Simulation summary

| Crystal | Symmetry | System | Method | Remark | Result | experimental value |
|---|---|---|---|---|---|---|
| Y₃TaO₇(010) (C222₁) deposited on CdP₂(100) (Pna2₁) | - | - | r²SCAN+rVV10 | - | work of separation 0.69 J/m²; shortest distance across 2.15 Å; interface dipole -0.04 eV | - |
| Pt₂InS₃ | No. 164 | - | r2SCAN meta-GGA | - | reflectance (450 nm) 39 %; reflectance (550 nm) 37 %; reflectance (633 nm) 31 %; reflectance (650 nm) 31 % | - |
| IrAu₃ | No. 221 | - | vdW-DF-cx | doubtful | density of states within about 0.2 eV of the Fermi level 0.876 states/eV per atom | - |
| Ti₃Li | No. 123 | - | DFT (PBEsol) | - | volume 17.4 Å³ per atom | - |
| CrAs₂Se₆ | No. 146 | - | PET-OMat-S (machine-learned potential) | doubtful: it includes the strain energy of another functional's geometry | energy of formation -0.07 eV per atom | - |
| La3Si6N11 | P4bm | temperature: 300 | self-consistent phonons (a learned potential corrected by r²SCAN, on DFT's structure as the potential relaxed it when warm) | - | lowest static frequency in the superlattice at 300 K by SCPH in a potential corrected to r2SCAN 67 cm⁻¹; static frequency of the softest mode that doubles the cell at 300 K by SCPH in a potential corrected to r2SCAN 67 cm⁻¹; static frequency of the lowest optical mode at Γ at 300 K by SCPH in a potential corrected to r2SCAN 75 cm⁻¹; static frequency of the lowest optical mode at Γ, if it's polar, at 300 K by SCPH in a potential corrected to r2SCAN 75 cm⁻¹; anharmonicity σ, with zero-point motion, at 300 K by SCPH in a potential corrected to r2SCAN 0.18; volume at 300 K by SCPH in a potential corrected to r2SCAN 12.70 Å³ per atom | volume = 12.59 Å³/atom (293 K, diffraction) |
| Ag₃Sc(AsO₄)₂ | No. 12 | free holes | HSE06 with spin–orbit coupling | The holes are so heavy that they may hop rather than move in bands, which the calculation assumes | highest power factor over relaxation time (300 K) 13 ×10¹⁰ W/(m K² s); highest power factor over relaxation time (600 K) 12 ×10¹⁰ W/(m K² s); highest power factor over relaxation time (900 K) 10 ×10¹⁰ W/(m K² s) | - |
| Ti₃Rh₂Au₃ | No. 189 | - | r2SCAN meta-GGA | - | states at the Fermi level 0.73 per eV per atom | - |
| SiSb₄ | No. 166 | - | r²SCAN+rVV10 | - | volume 26.3 Å³ per atom | - |
| Ru₂Pt | No. 139 | - | r2SCAN meta-GGA | - | reflectance (450 nm) 73 %; reflectance (550 nm) 78 %; reflectance (633 nm) 79 %; reflectance (650 nm) 79 % | - |
| Cu₂HgIn₂S₅ | No. 8 | Fe dopant on a Cu site, site 2a at 0 0 0 | r²SCAN with HSE06 band edges | further charges may be stable | unpaired electrons (charge +2) 5; unpaired electrons (charge +1) 4 | - |
| TiWC | I41md | - | r²SCAN+SOC | - | density of states within about 0.4 eV of the Fermi level 0.388 states/eV per atom | - |
| LaBi3S6 | P21/m | at 600 K | r²SCAN+rVV10 | - | cubic forces at classical thermal displacements percent of harmonic 28; four phonon percent of heat carrying phonons scattering 15; tunnelling percent of conductivity 36 | - |
| SnAsSe₃ | No. 186 | - | r²SCAN+rVV10 | - | field gradient Vzz (Sn) -0.48 ×10²¹ V/m²; field gradient's asymmetry (Sn) 0.00; field gradient Vzz (As) -1.30 ×10²¹ V/m²; field gradient's asymmetry (As) 0.00; quadrupole coupling size (As) 9.78 MHz; highest NQR line (As) 4.89 MHz | - |
| Hf₃Rh₂PdGaAl₂ | No. 38 | - | r2SCAN meta-GGA | metallic, and in good metals electrons carry most of the heat | bulk over shear modulus 2.79; longitudinal sound speed 4.76 km/s; transverse sound speed 2.34 km/s; mean sound speed 2.63 km/s; Debye temperature 306 K; minimum lattice thermal conductivity 0.80 W/(m K) | - |
| Mg₃RhGa₄ | No. 12 | - | r2SCAN meta-GGA | - | states at the Fermi level 0.29 per eV per atom | - |
| LiNbSO | No. 12 | - | r2SCAN meta-GGA | - | energy of formation -1.92 eV per atom | - |
| Mg₂La₃Al₇ | No. 166 | neutral La vacancy (20-fold site), 48-atom cell, from the pure elements | PET-OMAD-S (machine-learned potential) | - | defect formation energy 1.98 eV | - |
| Sc₂AgGe₂ | No. 127 | - | r2SCAN meta-GGA | - | states at the Fermi level 0.51 per eV per atom | - |
| Mg3CuAg4 | I4/mmm | - | r2SCAN meta-GGA | - | interband ε2 (0.5 eV) 46; interband ε2 (0.75 eV) 17; interband ε2 (1 eV) 6.3; interband ε2 (1.25 eV) 3.4; interband ε2 (1.5 eV) 2.3; interband ε2 (2 eV) 3.9 | - |
| Nb₂Te₃ | No. 194 | - | rev-vdW-DF2 | - | net moment 0.00 μB per atom | - |
| Se8S | C2 | (110) surface | r2SCAN meta-GGA | - | surface energy 0.06 J/m² | - |
| Cs₄Bi₂CuCl₁₂ | No. 12 | - | r²SCAN+U+rVV10 | - | mean spins with what they induce (Cu) 1 μB | - |
| LiInF₄ | No. 13 | - | r2SCAN meta-GGA | - | density 4.78 g/cm³; cohesive energy 4.18 eV/atom | - |